Simulation summary

crystal; space group; system; method; remark; result; measured
tetragonal Mn2IrGe; P4/mmm, no. 123; -; PET-OMat-S (machine-learned potential); -; minimum optical phonon frequency ω_min at the Γ point (imaginary modes negative) 125.3 cm-1; -
monoclinic CCl3F3Si; C2/m, no. 12; -; optB88-vdW; -; minimum optical phonon frequency ω_min at the Γ point (imaginary modes negative) 31.82 cm-1; -
orthorhombic GaAl2P3; Imm2, no. 44; uniaxial strain ∥ [100]: -1%; PBEsol; -; "minimum optical phonon frequency ω_min at the Γ point (imaginary modes negative) 111.9 cm-1; direction-averaged optical dielectric constant 9.023; average κ_L at 300 K 39.22 W/(m K); isotropic average of the lattice thermal conductivity tensor at 300 K in the absence of isotopic disorder 40.09 W/(m K); isotropically averaged refractive index n(λ → ∞) 3.004"; -
wolframite-type magnesium tungsten oxide; -; +3.38% [100]/[010] shear strain; r2SCAN+D3(BJ); -; "minimum optical phonon frequency ω_min at the Γ point (imaginary modes negative) 101.4 cm-1; direction-averaged optical dielectric constant 4.106; isotropically averaged refractive index n(λ → ∞) 2.026"; unstrained MgWO4 (P2/c): refractive index 2.016 (at 1064 nm, middle principal value, prisms)
tetragonal aluminium phosphide; P4_2/mnm, no. 136; constrained to the AlAs lattice; sX-LDA; -; minimum optical phonon frequency ω_min at the Γ point (imaginary modes negative) 77.76 cm-1; -
tetragonal Cr8Al3B; P422, no. 89; constrained to the W8Al3B lattice; MACE-MPA-0 (machine-learned potential); -; minimum optical phonon frequency ω_min at the Γ point (imaginary modes negative) 86.87 cm-1; -
tetragonal HfThI8; I-4m2, no. 119; -; r2SCAN; -; minimum optical phonon frequency ω_min at the Γ point (imaginary modes negative) 13.10 cm-1; -
tetragonal PtZn3; P4/mmm, no. 123; -; HISS; -; minimum optical phonon frequency ω_min at the Γ point (imaginary modes negative) 90.19 cm-1; -
monoclinic Na2Pb2S3; C2/m, no. 12; -; r2SCAN; -; "minimum optical phonon frequency ω_min at the Γ point (imaginary modes negative) 29.68 cm-1; direction-averaged optical dielectric constant 5.898; isotropically averaged refractive index n(λ → ∞) 2.429"; -
HfNb2C; Cmmm; -; MACE-MPA-0 (machine-learned potential); -; minimum optical phonon frequency ω_min at the Γ point (imaginary modes negative) 93.98 cm-1; -
rhombohedral CuSnAsSe; R3m, no. 160; -; LDA; -; minimum optical phonon frequency ω_min at the Γ point (imaginary modes negative) 44.14 cm-1; -
trigonal Al3NPAs; P3m1, no. 156; uniaxial strain ∥ [1-100]: -1%; PET-OMAD-S (machine-learned potential); -; minimum optical phonon frequency ω_min at the Γ point (imaginary modes negative) 47.18 cm-1; -
hexagonal Cr3N; P6_322, no. 182; -; PBEsol; -; minimum optical phonon frequency ω_min at the Γ point (imaginary modes negative) 150.2 cm-1; -
cubic RbCaIrH6; F-43m, no. 216; -; MACE-MPA-0 (machine-learned potential); -; minimum optical phonon frequency ω_min at the Γ point (imaginary modes negative) 116.6 cm-1; -
orthorhombic strontium hafnate; Cmcm, no. 63; -; PBEsol; -; minimum optical phonon frequency ω_min at the Γ point (imaginary modes negative) 56.64 cm-1; -
4H-SiC; P63mc; +4.5% shear strain between [0001] and [1-100]; PBEsol; -; minimum optical phonon frequency ω_min at the Γ point (imaginary modes negative) 186.5 cm-1; -
rhombohedral Ge3Sc2Se2Te4; R3m, no. 160; -; rVV10; -; minimum optical phonon frequency ω_min at the Γ point (imaginary modes negative) 24.94 cm-1; -
monoclinic InBrI2; Cm, no. 8; -; LDA; -; minimum optical phonon frequency ω_min at the Γ point (imaginary modes negative) 27.02 cm-1; -
trigonal Mo3STe5; P3m1, no. 156; -; r2SCAN+rVV10; -; minimum optical phonon frequency ω_min at the Γ point (imaginary modes negative) 11.43 cm-1; -
Sr3Mg2Cu2As4; P-3m1; -; PBEsol; -; minimum optical phonon frequency ω_min at the Γ point (imaginary modes negative) 57.59 cm-1; -
cubic NaAg3ZrS4; P-43m, no. 215; -; PBEsol; -; "minimum optical phonon frequency ω_min at the Γ point (imaginary modes negative) 44.25 cm-1; direction-averaged optical dielectric constant 5.399; isotropically averaged refractive index n(λ → ∞) 2.324; linear birefringence (e-ray index minus o-ray index) 0.000"; -
rhombohedral Mg2Cu3Sb; R-3m, no. 166; -; PBEsol; -; minimum optical phonon frequency ω_min at the Γ point (imaginary modes negative) 55.06 cm-1; -
InSbO2; R-3m; -; MACE-MPA-0 (machine-learned potential); -; minimum optical phonon frequency ω_min at the Γ point (imaginary modes negative) 62.67 cm-1; -
tetragonal TiZnCd2; P4/mmm, no. 123; -; r2SCAN; -; minimum optical phonon frequency ω_min at the Γ point (imaginary modes negative) 87.42 cm-1; -
cubic SrMgIn2; Fm-3m, no. 225; -; SevenNet-0 (machine-learned potential); -; minimum optical phonon frequency ω_min at the Γ point (imaginary modes negative) 57.92 cm-1; -
AlB2-type HfB2; P6/mmm; -1% uniaxial strain along [1-100]; r2SCAN; -; minimum optical phonon frequency ω_min at the Γ point (imaginary modes negative) 443.9 cm-1; -
monoclinic strontium dialuminate; C2/c, no. 15; (001) in-plane biaxial strain of +2%, no out-of-plane cell relaxation; PBEsol; -; "minimum optical phonon frequency ω_min at the Γ point (imaginary modes negative) 97.97 cm-1; direction-averaged optical dielectric constant 2.827; isotropically averaged refractive index n(λ → ∞) 1.681"; unstrained SrAl4O7 (C2/c): refractive index 1.623 (at 589 nm, middle principal value)
monoclinic Li2TeIBr5; Cm, no. 8; uniaxial strain ∥ [100]: +2%; HSE06+D3; -; minimum optical phonon frequency ω_min at the Γ point (imaginary modes negative) 53.27 cm-1; -
GdTi2Mn3; P4/mmm; -; PBEsol; not the ground state; minimum optical phonon frequency ω_min at the Γ point (imaginary modes negative) 66.34 cm-1; -
hexagonal CaZnGe; P6_3/mmc, no. 194; -; HSE06; -; minimum optical phonon frequency ω_min at the Γ point (imaginary modes negative) 62.10 cm-1; -
rhombohedral Ge3Te4; R-3m, no. 166; constrained to the Sn3Te4 lattice; rVV10; -; minimum optical phonon frequency ω_min at the Γ point (imaginary modes negative) -49.04 cm-1; -
orthorhombic bismuth oxysulfide; Pnnm, no. 58; -; r2SCAN; -; minimum optical phonon frequency ω_min at the Γ point (imaginary modes negative) 17.53 cm-1; -